Computed values

Compound  Symmetry  Case  Functional  Result  expt.
CNNbY  P-6m2, hexagonal  -  PET-MAD-S 1.6 (machine-learned potential)  incompressibility 199 GPa  -
BaPbCr2O5  P2  -  r²SCAN+U  mass density 6.44 g/cm^3; decomposition energy ΔE_d (compound minus competing phases) 16 meV/atom  -
SrIrP  P213  (110) surface, ending in half a plane of Sr over SrIrP  DFT (r2SCAN)  isotropic surface stress f (tensile positive) 0.4 N/m  -
AuFePd2  P4/mmm, tetragonal  neutral Fe monovacancy (V_Fe), 32-atom simulation cell  PBEsol+DMFT  highest long-lived on-site d-electron moment in the paramagnetic (PM) phase 2.916 μ_B; largest instantaneous d-shell moment m_inst 3.038 μ_B  -
CaFeO4Ru  P2_1/c, monoclinic  -  r²SCAN+U  mass density 5.70 g/cm^3; decomposition energy ΔE_d (compound minus competing phases) 55 meV/atom  -
CuCr2O4  I41/amd  start: r²SCAN+U  G0W0@r²SCAN+U with spin-orbit coupling  G0W0(r2SCAN+U) quasiparticle gap including SOC 1.51 eV; conduction-band-edge exchange splitting ΔE_ex (G₀W₀/r²SCAN+U, with SOC) 1.68 eV  -
wurtzite-derived Mg2N3Sb  Cmc2_1, orthorhombic  p-type conduction  r²SCAN + SOC  Seebeck coefficient (1e+18 cm⁻³ doping, 600 K) 716 μV K⁻¹; Seebeck coefficient (1e+19 cm⁻³ doping, 600 K) 518 μV K⁻¹; Seebeck coefficient (1e+20 cm⁻³ doping, 600 K) 326 μV K⁻¹; Seebeck coefficient (1e+21 cm⁻³ doping, 600 K) 168 μV K⁻¹  -
NbC(100)/MgB2(10-11) interface  -  -  r²SCAN+rVV10  work of interfacial separation 2.09 J/m^2; shortest interatomic distance across the interface 1.67 Å; work function difference (NbC minus MgB2) 0.141 eV  -
Mg3Hg2ZnS6  P3m1  -  DSH  computed E_gap 2.17 eV  -
AgGaSe2  Pmn21  -  hybrid DFT (HSE06)  computed min. direct gap 0.17 eV; computed band gap with SOC 0.07 eV; computed minimum direct band gap with spin-orbit coupling 0.16 eV  AgGaSe2 (I-42d): band gap = 1.7 eV (optical absorption edge); AgGaSe2 (chalcopyrite, I-42d): band gap = 1.83 eV (300 K)
B2Rh5Y2Zn  P4/mbm, tetragonal  -  DFT (r2SCAN)  Y 4d projected DOS at the Fermi level (states/eV per Y atom) 0.33; Rh 4d projected DOS at the Fermi level (states/eV per Rh atom) 0.42; Zn 3d projected DOS at the Fermi level (states/eV per Zn atom) 0.013; B 2p projected DOS at the Fermi level (states/eV per B atom) 0.25  -
Hg4SSe2Te  P2/m  -  HISS  computed E_gap 0.00 eV  -
Hf4TiCu  P4/mmm  -  DFT (r2SCAN)  Hf 5d projected DOS at the Fermi level (states/eV per Hf atom) 0.63; Ti 3d projected DOS at the Fermi level (states/eV per Ti atom) 1.03; Cu 3d projected DOS at the Fermi level (states/eV per Cu atom) 0.087  -
tetragonal SrHfO3  I4/mcm  +2% biaxial strain in the (001) plane  HSE06+BSE  binding energy of the first direct exciton 0.556 eV; index of refraction n at a wavelength of 589 nm accounting for electron-hole attraction 2.125  -
Ru2SiTa  P4/mmm, tetragonal  using the WRu2Si cell parameters  DFT-PBEsol  basal-plane ρλ 5.687 10⁻¹⁶ Ω m²; out-of-plane (c-axis) ρλ product 12.34 10⁻¹⁶ Ω m²  -
NiScSn3  Cmmm, orthorhombic  -  DFT (r2SCAN)  CIE L* 79; redness (a*) 3; yellowness (b*) 2; C* value in CIELAB color space 4  -
BaCu2Si  R-3m, rhombohedral  (10-11) surface, half a layer of Si termination above Cu  DFT (r2SCAN)  isotropic surface stress f (tensile positive) 0.3 N/m  -
aluminogermanate sodalite Al3ClGe3Li4O12  -  -  hybrid DFT (HSE06)  ε_∞ 2.44; refractive index (RI) 1.56; n_max − n_min 0.000; sub-gap reflectivity R 0.048; α_e 24.6 Å³ per formula unit  -
Bi2O6SrTi  R3, rhombohedral  -  r²SCAN shifted to the HSE06 gap + SOC  lowest photon energy with direct absorption coefficient α_dir ≥ 1 μm⁻¹ 3.40 eV; computed absorption onset relative to the band gap 0.04 eV; lowest photon energy with direct absorption coefficient α_dir ≥ 10 μm⁻¹ 3.45 eV; linear absorption coefficient (direct transitions, 589 nm) 0.00 per μm; ideal solar cell efficiency for a 0.5 μm thick absorber with direct absorption only 1.7 %  -
tetragonal HfO2(001)/AlN(10-10) interface, coincidence cell 4  -  -  r²SCAN+rVV10  work of interfacial separation 2.32 J/m^2; shortest interatomic distance across the interface 1.78 Å; interfacial dipole energy 0.664 eV  -
Cd2GaGe2InN6  P1, triclinic  carriers: electrons  HSE06 with spin-orbit coupling where it matters, over all directions  electron effective mass 0.17 m₀  -
Br3NbO  P-42_1m, tetragonal  -  r²SCAN and r²SCAN+rVV10  n (E ⊥ c) 2.158; n_c 2.139  -
ZrAuIn  F-43m  -  DFT (r2SCAN)  V/N 22.5 Å^3/atom  -
Rh2AuIn  P4/mmm  -  DFT (r2SCAN)  Rh 4d projected DOS at the Fermi level (states/eV per Rh atom) 1.03; Au 5d projected DOS at the Fermi level (states/eV per Au atom) 0.34; In 5s projected DOS at the Fermi level (states/eV per In atom) 0.056; In 5p projected DOS at the Fermi level (states/eV per In atom) 0.088  -
H6PtSr2  Cmce, orthorhombic  (110) surface, 5.1-Å-thick slab  hybrid DFT (HSE06)  surface electron affinity (EA) 1.61 eV  -
Ta5TiW6  Immm, orthorhombic  -  DFT (r2SCAN)  N(E_F) 0.89 per eV per atom  -
Cu4Ho3Sn4  C2/m, monoclinic  -  DFT (r2SCAN)  mass density 9.13 g/cm^3  -
monazite-type O4PY  -  (010) surface, half a layer of O termination above O  DFT (r2SCAN)  surface energy γ 0.70 J/m^2  -
CN2Ti6  P4_2/mnm, tetragonal  -  DFT (r2SCAN)  small-sphere absorption in water over the 400–700 nm range 15 μm²/μm³; small-sphere absorption in water over the 700–1350 nm range 6.4 μm²/μm³  -
Ga4MnS8Zn  P-4, tetragonal  -  DFT (r2SCAN)  minimum gallium–sulfur bond distance d_min 2.28 Å; minimum zinc–sulfur bond distance d_min 2.35 Å; minimum manganese–sulfur bond distance d_min 2.40 Å  -
MgGaSb  Pnma  -  DFT (r2SCAN)  small-sphere absorption in water over the 400–700 nm range 7.1 μm²/μm³; small-sphere absorption in water over the 700–1350 nm range 1.2 μm²/μm³  -
Ge2SeTe  R3m, rhombohedral  N at the Se position (N_Se), under the most favorable growth conditions for the defect  r²SCAN+rVV10 with HSE06 band edges  E_f(q = 0, E_F = E_VBM) 2.13 eV; E_f(q = -1, E_F = E_VBM) 2.14 eV  -